* La2CuZn2 (C2/m): r²SCAN plasma frequency 2.80 eV, root mean square (RMS) electron velocity on the Fermi surface 3.09 ×10⁵ m/s, ρλ 20.6 ×10⁻¹⁶ Ω m², minimum unscreened plasma frequency 2.48 eV, ħω_p (max) 3.01 eV, product of resistivity and electron mean free path along the most favourable axis 17.5 ×10⁻¹⁶ Ω m²
* Mg2In2S2Se3 (P-3m1): PET-OMat-S+D3(BJ) (machine-learned potential) softest optical mode frequency at q = 0 (negative if unstable) 23.80 cm-1
* Mg2MnTi3S8 (R-3m, #166): r²SCAN + SOC orbital contribution to the Ti magnetic moment with spins oriented along the c axis -0.010 μ_B, orbital moment per Ti atom (M ∥ a) -0.013 μ_B
* monoclinic ZrO2 (P21/c), Cl on O's site next to interstitial H: HSE06 metastable (4+/3+) defect level above the top of the valence band 0.49 eV, metastable (4+/3+) defect level below the bottom of the conduction band 4.72 eV, metastable (3+/2+) defect level above the top of the valence band 0.30 eV, metastable (3+/2+) defect level below the bottom of the conduction band 4.91 eV, metastable (2+/+) defect level above the top of the valence band 4.61 eV, metastable (2+/+) defect level below the bottom of the conduction band 0.59 eV
* Ti3Pd5 (P4/mmm), +2.4% uniaxial strain along [100]: r²SCAN c-axis lattice parameter 11.42 Å, theoretical density 9.119 g cm⁻³, mean nearest-neighbour (NN) spacing 2.663 Å, shortest Pd nearest-neighbour distance 2.613 Å, longest Pd–X distance (X = first-shell neighbor) 3.353 Å, mean strain normal to the load axis -1.085 %; vs observed: unstrained Ti3Pd5 (tetragonal tP8, P4/mmm): a = 3.263, c = 11.436 Å
* C-terminated ditungsten carbide (110)–iridium(111) interface: r²SCAN+rVV10 interfacial separation 1.81 Å
* 2H-NbSe2 (P63/mmc), (0001) surface, ending in Se over Nb: r²SCAN+rVV10 work function Φ 5.64 eV; vs observed: NbSe2 (P63/mmc): work function = 5.9 eV
* BaBe2Sb2 (I4/mmm): PBEsol mean atomic volume 23.6 Å³ per atom
* Li2MnZrSe4 (P2/m, #10), alternating spin-up and spin-down (100) planes: SOGGA total magnetic moment per atom 0.00 μB per atom
* Mn3CrSe6 (R3, #146): r²SCAN shear modulus 28.2 GPa, Young's modulus of elasticity 75.0 GPa, lateral contraction ratio ν 0.33, theoretical density 5.49 g cm⁻³, hydrostatic bulk modulus 72.6 GPa, elastic anisotropy index Aᵁ 0.05
* Zr3CTe3 (P21/m, #11): r²SCAN DOS at the Fermi level (SOC included) 0.27 per eV per atom
* Ca2Pd3Al (R-3m, #166): RPA@r²SCAN formation energy -0.79 eV/atom